DFT-HSE06 run on La₂ZrO₅ (space group Pnma) finished: theoretical least direct gap = 5.61 eV
DFT-HSE06 run on Hf₆N₂O (space group P-31m), at 5 GPa finished: volume = 15.0 Å³/atom
DFT-r2SCAN run on K₃DyOs₂O₉ (space group P-3m1) finished: states at the Fermi level = 0.27 per eV per atom
DFT-r2SCAN run on La₄Cu (space group I4/m) finished: reflectance (450 nm) = 63 %, reflectance (550 nm) = 68 %, reflectance (633 nm) = 67 %, reflectance (650 nm) = 67 %
DFT-r2SCAN run on Ca₄RuAg (space group C2/c), 99Ru Mössbauer effect finished: isomer shift against Ru metal (Ru) = -0.08 mm/s, quadrupole coupling (Ru) = -0.77 mm/s, field gradient Vzz (Ru) = -9.89 ×10²¹ V/m², field gradient's asymmetry (Ru) = 0.15
DFT-r2SCAN run on Na₃CrZr₂S₆ (space group C2/m) finished: theoretical band gap = 0.00 eV
DFT-PBEsol run on Fe₂CoSi (space group Cmcm) (remark: the magnetic order is undecided) finished: largest atomic moment = 1.89 μB, magnetisation = 1.22 T, size of the spin polarisation at Fermi level = 19 %, lead of parallel spins over the best other order = 4 meV per magnetic atom [expt.: Fe2CoSi (F-43m): saturation moment per atom 1.22 μB (polycrystal, 5 K, SQUID magnetometry at 5 T)]
DFT-r2SCAN run on Mg2Mn3ScS8 (space group C2/m) finished: nearest neighbours (Mn–S) = 2.35 Å, nearest neighbours (Mg–S) = 2.43 Å, nearest neighbours (Sc–S) = 2.54 Å
rVV10 run on VMnSe₅ (space group P2₁/m) finished: density of states within about 0.4 eV of the Fermi level = 0.539 states/eV per atom, spin polarisation near the Fermi level = 36.26 %, largest spin moment on one atom = 3.065 μB
DFT-r2SCAN run on Li2TaNbFe2Sn2 (space group Pmn21), 2 + 2 superlattice finished: density = 9.252 g/cm³, mean distance to the nearest neighbour = 2.640 Å, lattice constant a = 4.323 Å, lattice constant b = 8.647 Å, lattice constant c = 6.115 Å, mean distance from Nb to its 8 nearest neighbours = 2.649 Å
DFT-r2SCAN run on YPbSn (space group Cmcm) finished: electrons per atom (filled shells, Sn 5s) = 1.4, band centre from the Fermi level (filled shells, Sn 5s) = -7.25 eV, electrons per atom (filled shells, Sn 5p) = 2.7, band centre from the Fermi level (filled shells, Sn 5p) = -2.42 eV
r2SCAN+rVV10 run on Sr₃MgAs₆O₁₈I₂ (space group P3) finished: theoretical band gap = 2.86 eV
r2SCAN with spin–orbit coupling run on CoPdZn₂ (space group P4/mmm) finished: magnetic anisotropy constant = -0.64 MJ/m³, magnetic anisotropy energy = -0.21 meV per magnetic atom
DFT-r2SCAN run on Ag3Sn (space group Pm-3m) finished: interband ε2 (0.5 eV) = 48, interband ε2 (0.75 eV) = 41, interband ε2 (1 eV) = 16, interband ε2 (1.25 eV) = 12, interband ε2 (1.5 eV) = 12, interband ε2 (2 eV) = 6.5
r2SCAN with HSE06 band edges run on Y2ScInS6 (space group R3), Mn on Sc's site finished: unpaired electrons (charge +3) = 3, unpaired electrons (charge +1) = 3, unpaired electrons (charge 0) = 4, unpaired electrons (charge -1) = 5
DFT-r2SCAN run on MgLa₂Y (space group P4mm), Y-site Ta (Ta_Y), 1 in 8 finished: lattice constant a = 3.716 Å, lattice constant c = 9.227 Å, mean distance from the doped site to its 12 nearest neighbours = 3.376 Å, change in volume per atom = -2.886 %
HSE06+D3 run on ZrS3 (space group Cmcm), at 3 GPa finished: lattice constant a = 5.027 Å, lattice constant b = 17.67 Å, lattice constant c = 3.585 Å, density = 3.909 g/cm³, mean distance to the nearest neighbour = 2.316 Å, shortest distance from Zr to its first shell of neighbours = 2.580 Å [expt.: ZrS3 (monoclinic, P21/m) at ambient pressure: density 3.66 g/cm³ (298 K)]
DFT-r2SCAN run on MgB (space group Fmmm) finished: resistivity times mean free path along worst axis = 20.9 ×10⁻¹⁶ Ω m²
DFT-r2SCAN run on Sc₆Pd₇Ga₁₆ (space group Fm-3m) finished: mean energy of a set of vacancies = 0.40 eV
r2SCAN+rVV10 run on Rb₃Ag₂PdBr₉ (space group P-3m1) finished: unscreened plasma energy of free electrons = 1.71 eV, lowest plasmon = 2.37 eV, width of clear window above plasmon = 0.00 eV, plasmonic quality −ε1/ε2 at 633 nm = 0.42, sunlight absorbed by an opaque piece = 63 %, daylight through a 10 nm film = 80 %
DFT-r2SCAN run on SrIrGe₃ (space group I4mm) finished: colour CIELAB (L*) = 77, colour CIELAB (a*) = 6, colour CIELAB (b*) = 9, colour CIELAB (C*) = 11
DFT-r2SCAN run on zircon-type TmVO₄ finished: field gradient Vzz (V) = -4.05 ×10²¹ V/m², field gradient's asymmetry (V) = 0.00, quadrupole coupling size (V) = 5.10 MHz, highest NQR line (V) = 1.09 MHz, field gradient Vzz (O) = 1.94 ×10²¹ V/m², field gradient's asymmetry (O) = 0.78
r2SCAN+rVV10 run on a-Nb₂O₅-La₂O₃-ZrO₂ (molar ratio 26.7:26:47.3) (remark: a learned potential made the glass) finished: density = 5.511 g/cm³, Young's modulus = 91.079 GPa, mean coordination of the cations = 6.487, mean bond length = 2.226 Å, formation energy = -3.433 eV/atom
r2SCAN+U run on ZnNi2O4 (space group Cm) finished: mean Bader basin volume (Zn) = 9.8 Å³, mean Bader basin volume (Ni) = 7.9 Å³, mean Bader basin volume (O) = 10.9 Å³